r2SCAN run on delta′-Ti2N (remark: without LO-TO splitting) finished: highest zone-center phonon = 632 cm-1
r²SCAN+U run on trirutile CoSb2O6 (remark: without LO-TO splitting) finished: highest zone-center phonon = 793 cm-1
HSE06 run on V3ZnC2 [P63/mmc, hexagonal] (remark: without LO-TO splitting) finished: highest zone-center phonon = 718 cm-1
r2SCAN run on Ba2InRuO6 [P-3m1] (remark: has imaginary modes; without LO-TO splitting) finished: highest zone-center phonon = 796 cm-1
r2SCAN run on Ti5Te [C2/m], on the lattice of Zr5Te (remark: without LO-TO splitting) finished: highest zone-center phonon = 216 cm-1
r2SCAN run on BaTeI [Immm, orthorhombic] (remark: without LO-TO splitting) finished: highest zone-center phonon = 187 cm-1
r2SCAN run on CoNiAgIr [Pmm2, orthorhombic] (remark: without LO-TO splitting) finished: highest zone-center phonon = 244 cm-1
PET-OMAD-S+D3(BJ) (machine-learned potential) run on NS2O [P-1, triclinic], at 4 GPa (remark: without LO-TO splitting) finished: highest zone-center phonon = 1130 cm-1
rVV10 run on Sn2Ge2Se3Te [Pm, monoclinic], +3% uniaxial strain along [010] (remark: without LO-TO splitting) finished: highest zone-center phonon = 189 cm-1
r2SCAN run on US2O9 [P-1] (remark: without LO-TO splitting) finished: highest zone-center phonon = 1375 cm-1
SevenNet-l3i5 (machine-learned potential) run on Ti2Ag3 [C2/m, monoclinic] (remark: without LO-TO splitting) finished: highest zone-center phonon = 210 cm-1
HSE06 run on Nb2Fe3Co [R-3m, rhombohedral] (remark: doubtful; without LO-TO splitting) finished: highest zone-center phonon = 368 cm-1
r²SCAN+U run on tetragonal Ba2CoSi2O7 (remark: without LO-TO splitting) finished: highest zone-center phonon = 986 cm-1
PET-OMAD-S (machine-learned potential) run on Ti3W3Si4 [Amm2, orthorhombic] (remark: without LO-TO splitting) finished: highest zone-center phonon = 487 cm-1
LDA run on Ti3Te4 [P63/m, hexagonal] (remark: without LO-TO splitting) finished: highest zone-center phonon = 290 cm-1
r2SCAN run on Ca2SnMoO6 [P21/c, monoclinic] (remark: without LO-TO splitting) finished: highest zone-center phonon = 729 cm-1
rev-vdW-DF2 run on Pb2CaSbBr2Cl [P4/mmm, tetragonal] (remark: without LO-TO splitting) finished: highest zone-center phonon = 180 cm-1
HSE06 run on CdNbNi2 [P4/mmm], on the lattice of CdNbPt2 (remark: without LO-TO splitting) finished: highest zone-center phonon = 199 cm-1
PET-MAD-S 1.6 (machine-learned potential) run on CsRbCaI4 [I4mm, tetragonal] (remark: without LO-TO splitting) finished: highest zone-center phonon = 193 cm-1
r²SCAN+U run on Mn2FeWO6 [P1, triclinic] (remark: without LO-TO splitting) finished: highest zone-center phonon = 785 cm-1
SOGGA11 run on NbPt2 [Immm], +1.6% biaxial strain in the (001) plane (remark: without LO-TO splitting) finished: highest zone-center phonon = 166 cm-1
r2SCAN run on Cs3RbNa2As2 [P3m1], on the lattice of Cs3RbNa2P2 (remark: without LO-TO splitting) finished: highest zone-center phonon = 167 cm-1
HSE06 run on ZrRh2Cu [P4/mmm, tetragonal] (remark: without LO-TO splitting) finished: highest zone-center phonon = 221 cm-1
PET-OMAD-S+D3(BJ) (machine-learned potential) run on Sr3Al2O6 [I4/mmm] (remark: without LO-TO splitting) finished: highest zone-center phonon = 726 cm-1
PET-OMAD-S (machine-learned potential) run on Sc3CuIn2Al3 [P-62m] (remark: without LO-TO splitting) finished: highest zone-center phonon = 328 cm-1
PBEsol run on Pd2In3 [P-3m1, trigonal], +1% uniaxial strain along [11-20] (remark: doubtful: the k-mesh, or the interpolation on it, may be too coarse; without LO-TO splitting) finished: highest zone-center phonon = 181 cm-1
PBEsol run on RbKCu2Se2 [P-3m1] (remark: without LO-TO splitting) finished: highest zone-center phonon = 195 cm-1
r2SCAN run on GdAl3(BO3)4 [R32, rhombohedral] (remark: without LO-TO splitting) finished: highest zone-center phonon = 1354 cm-1 [measured: highest zone-centre phonon = 1352 cm⁻¹ (powder, IR absorption in KBr)]
r²SCAN+D3(BJ) run on VS2 [R3m, rhombohedral] (remark: without LO-TO splitting) finished: highest zone-center phonon = 443 cm-1 [measured: VS2 (P-3m1): highest zone-centre phonon = 390 cm⁻¹ (powder, 5 K, far-infrared absorption in a CsI pellet)]
PET-OMAD-S (machine-learned potential) run on SiO2 [P6322, hexagonal], +2.4% uniaxial strain along [0001] (remark: without LO-TO splitting) finished: highest zone-center phonon = 1190 cm-1 [measured: unstrained SiO2 (rutile (stishovite), P42/mnm): highest zone-centre phonon = 967 cm⁻¹ (Raman scattering)]
r2SCAN run on Ca6InGaO2 [Fm-3m, cubic], at 1 GPa (remark: without LO-TO splitting) finished: highest zone-center phonon = 343 cm-1
r2SCAN run on Bi2O2S [Pnnm], -0.5% uniaxial strain along [001] (remark: without LO-TO splitting) finished: highest zone-center phonon = 548 cm-1